Ta$_2$CSi in Pmm2 by PBEsol → wavenumber of the lowest-lying optical phonon at the Brillouin zone centre (negative if imaginary) 108.5 1/cm
Hf2NbTiO8 in P-4m2 by PET-OMat-S (machine-learned potential) → wavenumber of the lowest-lying optical phonon at the Brillouin zone centre (negative if imaginary) -87.78 1/cm
KLiTe in P4/nmm by PBEsol → wavenumber of the lowest-lying optical phonon at the Brillouin zone centre (negative if imaginary) 68.46 1/cm, mean κ$_{lat}$ (T = 300 K) 2.203 W/m·K, in-plane (⊥ c) lattice thermal conductivity at 300 K 2.640 W/m·K, κ$_{ph}$ ∥ c at 300 K 1.330 W/m·K, directionally averaged lattice thermal conductivity at 300 K without isotope scattering 2.289 W/m·K
NbMo$_3$ in P4/mmm by r²SCAN → wavenumber of the lowest-lying optical phonon at the Brillouin zone centre (negative if imaginary) 166.8 1/cm
CuPt-ordered Ga$_{0.5}$Al$_{0.5}$As in R3m, +2.4% uniaxial strain along [0001] by GFN1-xTB (tight binding) → wavenumber of the lowest-lying optical phonon at the Brillouin zone centre (negative if imaginary) 47.12 1/cm
AlB2-type ScB2 in P6/mmm, at 6 GPa by PBEsol → wavenumber of the lowest-lying optical phonon at the Brillouin zone centre (negative if imaginary) 443.7 1/cm, basal-plane ρ$_e$-ph at 300 K 6.779 μΩ-cm, phonon contribution to the c-axis resistivity at 300 K 8.013 μΩ-cm, total EPC strength λ 0.295, electronic mean free path ℓ at 300 K 14.93 nm; vs lab value: ScB2 (P6/mmm) at ambient pressure: resistivity = 15 μΩ cm (295 K), resistivity = 55 μΩ cm
alpha-Ta2C in P-3m1, -3.6% biaxial strain in the (0001) plane by PBEsol → wavenumber of the lowest-lying optical phonon at the Brillouin zone centre (negative if imaginary) 134.4 1/cm, basal-plane ρ$_e$-ph at 300 K 12.46 μΩ-cm, phonon contribution to the c-axis resistivity at 300 K 13.31 μΩ-cm, total EPC strength λ 0.161, electronic mean free path ℓ at 300 K 20.34 nm; vs lab value: unstrained Ta2C (P-3m1): resistivity = 49 μΩ cm (293 K)
VZrCSi in P4/mmm by MACE-MPA-0 (machine-learned potential) → wavenumber of the lowest-lying optical phonon at the Brillouin zone centre (negative if imaginary) -164.1 1/cm
CuS (copper(II) sulfide) in P4$_2$/mmc by MACE-MPA-0 (machine-learned potential) → wavenumber of the lowest-lying optical phonon at the Brillouin zone centre (negative if imaginary) 122.5 1/cm
InTiAlP$_3$ in P3m1 by PET-OMat-S (machine-learned potential) → wavenumber of the lowest-lying optical phonon at the Brillouin zone centre (negative if imaginary) 46.93 1/cm
LiCoSe$_2$ in R$\bar{3}$m by PBEsol → wavenumber of the lowest-lying optical phonon at the Brillouin zone centre (negative if imaginary) 157.9 1/cm
Ga$_2$AlAs$_3$ in I$\bar{4}$m2, +0.75% uniaxial strain along [100] by PBEsol → wavenumber of the lowest-lying optical phonon at the Brillouin zone centre (negative if imaginary) 70.79 1/cm, mean κ$_{lat}$ (T = 300 K) 28.68 W/m·K, in-plane (⊥ c) lattice thermal conductivity at 300 K 32.22 W/m·K, directionally averaged lattice thermal conductivity at 300 K without isotope scattering 29.06 W/m·K